Calculated properties

Calculations on EuZnSi [P63/mmc] with DFT (PBEsol) yield a unit-cell parameter a of 4.194 Å, a length of lattice vector c of 8.152 Å, a ρ of 6.565 g/cc, a mean NN distance of 2.669 Å and an average distance from Si to its 3 nearest neighbors of 2.421 Å. As measured, EuZnSi (P63/mmc) has a = 4.302, c = 8.616 Å (diffraction).
Calculations on Ca3WO6 [P21/c] with MS2 yield a unit-cell parameter a of 5.526 Å, a unit cell dimension b of 5.812 Å, a length of lattice vector c of 9.698 Å and a crystallographic angle β of 124.51 deg. In the lab, it shows a = 5.546, b = 5.809 Å (powder X-ray diffraction, on the paper's own axes).
Calculations on Ta5Te2 [I4/mmm] with r2SCAN+D3(BJ) yield a unit-cell parameter a of 3.435 Å, a length of lattice vector c of 24.88 Å, a ρ of 13.12 g/cc and a mean NN distance of 2.872 Å.
Calculations on Mo5Ge3 [I4/mcm] (uniaxial strain ε = -0.75% along [110]) with DFT (r2SCAN) yield a unit-cell parameter a of 9.822 Å, a length of lattice vector c of 4.968 Å, a ρ of 9.668 g/cc, a mean NN distance of 2.552 Å, a shortest Ge nearest-neighbour distance of 2.484 Å and a d_max from Ge to its first coordination shell of 2.827 Å. In experiments on unstrained Mo5Ge3 (I4/mcm), a = 9.845, c = 4.965 Å (single crystal, single-crystal diffraction).
With DFT (r2SCAN), we obtain for Cu5Si [P-62m] (uniaxial strain ε = -3% along [11-20]) a unit-cell parameter a of 4.440 Å, a length of lattice vector c of 4.141 Å, a ρ of 8.350 g/cc, a mean NN distance of 2.470 Å, a shortest Cu nearest-neighbour distance of 2.452 Å and a d_max from Cu to its first coordination shell of 2.623 Å. When unstrained Cu5Si (cubic, P4332) is measured, the density is 7.9 g/cm³.
With r2SCAN+D3, we obtain for anti-CdI2-type Ta2C a unit-cell parameter a of 3.099 Å and a length of lattice vector c of 4.926 Å. Experimentally, it has a = 3.1, c = 4.94 Å (CdI2 type (C6)).
With vdW-DF-cx, we obtain for C15 Pt2Tm a unit-cell parameter a of 7.557 Å. In experiments on it, a = 7.556 Å (MgCu2 type (C15)).
Calculations on Li2SiO3 [Cmc2_1] with DFT (r2SCAN) yield a unit-cell parameter a of 9.354 Å, a unit cell dimension b of 5.364 Å and a length of lattice vector c of 4.665 Å. When it is measured, a = 9.394, b = 5.404, c = 4.649 Å (298 K, diffraction, on the paper's own axes).
With DFT (r2SCAN), we obtain for Mo3Co [Pm-3n] a unit-cell parameter a of 4.879 Å, a ρ of 9.918 g/cc, a mean NN distance of 2.511 Å and an average distance from Co to its 12 nearest neighbors of 2.727 Å.
With DFT (r2SCAN), we obtain for Sn2ZnSr [P2_1/m] a unit-cell parameter a of 4.993 Å, a unit cell dimension b of 4.511 Å, a length of lattice vector c of 10.01 Å, a ρ of 5.930 g/cc, a mean NN distance of 2.847 Å and a lattice parameter β (conventional cell) of 104.1 deg.
With r2SCAN+D3(BJ), we obtain for C10H6F6N2O2 [P-1] (under 2 GPa pressure) a unit-cell parameter a of 5.025 Å, a unit cell dimension b of 4.807 Å, a length of lattice vector c of 9.576 Å, a ρ of 2.158 g/cc, a mean NN distance of 1.195 Å and a shortest C nearest-neighbour distance of 1.074 Å. As measured, C10H6F6N2O2 (P-1) has a = 5.09, b = 5.416, c = 10.141 Å (single crystal, 294 K, single-crystal diffraction, on the paper's own axes).
With r2SCAN+D3(BJ), we obtain for C9H5N [P-1] ((001) biaxial strain, ε = -0.75%) a unit-cell parameter a of 3.733 Å, a unit cell dimension b of 8.711 Å, a length of lattice vector c of 10.21 Å, a ρ of 1.312 g/cc, a mean NN distance of 1.147 Å and a shortest H nearest-neighbour distance of 1.080 Å.
Calculations on CePO4 [P2_1/c] with optB86b-vdW yield a unit-cell parameter a of 6.473 Å, a unit cell dimension b of 7.032 Å, a length of lattice vector c of 8.219 Å and a crystallographic angle β of 126.39 deg. As measured, CePO4 (P21/c) has b = 7.025 Å (powder X-ray diffraction, on the paper's own axes).
With rVV10, we obtain for Mo2VSn2Se10 [P-3m1] a unit-cell parameter a of 3.654 Å, a length of lattice vector c of 30.53 Å, a ρ of 5.975 g/cc and a mean NN distance of 2.649 Å.
Calculations on Sc2Pd8Te [P4/mmm] with DFT (r2SCAN) yield a unit-cell parameter a of 4.027 Å and a length of lattice vector c of 11.34 Å.
With DFT (r2SCAN), we obtain for GaWSrO5 [C2/c] a unit-cell parameter a of 6.872 Å, a unit cell dimension b of 9.154 Å and a length of lattice vector c of 7.447 Å.
Calculations on cubic TiSrO3 ((111) biaxial strain, ε = +1.2%) with DFT (PBEsol) yield a unit-cell parameter a of 3.913 Å, a ρ of 5.088 g/cc, a mean NN distance of 2.115 Å, a shortest Ti nearest-neighbour distance of 1.956 Å, a d_max from Ti to its first coordination shell of 1.956 Å and a strain along the (111) plane normal of -0.754 %. Experiment gives unstrained TiSrO3 (Pm-3m) a = 3.907 Å (powder X-ray diffraction) and a density of 5.117 g/cm³ (single crystal).
With DFT (r2SCAN), we obtain for a Ge-for-As substitution (GeAs) (site 3 of 5) in ordered In0.25Ga0.75As0.625Sb0.375 [P3m1] (1-in-15 replacement) a unit-cell parameter a of 4.173 Å, a length of lattice vector c of 28.02 Å, an avg. dopant–NN distance (4 neighbors) of 2.464 Å and a volume change per atom of -0.236 %.
With vdW-DF3-opt2, we obtain for Ho2Ba3P4S16 [Pbcn] a unit-cell parameter a of 18.970 Å, a unit cell dimension b of 10.191 Å and a length of lattice vector c of 12.538 Å. In experiments on it, a = 19.088, b = 10.248, c = 12.565 Å (293 K, diffraction, on the paper's own axes).
With revPBE, we obtain for Gd-211 (CuGd2BaO5) a unit-cell parameter a of 12.444 Å, a unit cell dimension b of 5.798 Å and a length of lattice vector c of 7.410 Å. Experimentally, it has a = 12.321, b = 5.724, c = 7.226 Å (diffraction, on the paper's own axes).
Calculations on ordered Ir3Sn0.5Ge0.5 [I-42m] with DFT (r2SCAN) yield a unit-cell parameter a of 5.355 Å, a length of lattice vector c of 8.396 Å, a ρ of 18.55 g/cc and a mean NN distance of 2.551 Å.
With DFT (PBEsol), we obtain for Al2Ir2CrTi2Mg [P-4m2] a unit-cell parameter a of 4.292 Å and a length of lattice vector c of 6.188 Å.
With DFT (PBEsol), we obtain for a Fe-for-Co substitution (FeCo) in Al5Co [I4/mcm] (1-in-4 replacement) a unit-cell parameter a of 6.204 Å, a length of lattice vector c of 9.525 Å, an avg. dopant–NN distance (10 neighbors) of 2.501 Å and a volume change per atom of 0.201 %.
With hybrid DFT (HSE06), we obtain for galena (PbS) [Fm-3m] a unit-cell parameter a of 5.969 Å, a ρ of 7.473 g/cc, a mean NN distance of 2.984 Å and an average distance from Pb to its 6 nearest neighbors of 2.984 Å. Experimentally, it has a = 5.94 Å (300 K) and a density of 7.5 g/cm³ (cubic).
With DFT (r2SCAN), we obtain for ordered Hf0.5Ti0.5Au4Zn3 [Cmmm] a unit-cell parameter a of 6.786 Å, a unit cell dimension b of 13.24 Å, a length of lattice vector c of 5.801 Å, a ρ of 13.99 g/cc, a mean NN distance of 2.743 Å and a shortest Au nearest-neighbour distance of 2.717 Å.
With DFT (r2SCAN), we obtain for CuNi3Mn2 [P4/mmm] a unit-cell parameter a of 2.910 Å, a length of lattice vector c of 8.383 Å, a ρ of 8.175 g/cc, a mean NN distance of 2.475 Å and an average distance from Ni to its 14 nearest neighbors of 2.652 Å.
With DFT (r2SCAN), we obtain for ZrCuNaTe3 [Pnma] a unit-cell parameter a of 14.68 Å, a unit cell dimension b of 4.106 Å and a length of lattice vector c of 11.07 Å. As measured, it has a = 14.34, b = 4.06, c = 10.93 Å (single crystal, 113 K, single-crystal X-ray diffraction, on the paper's own axes).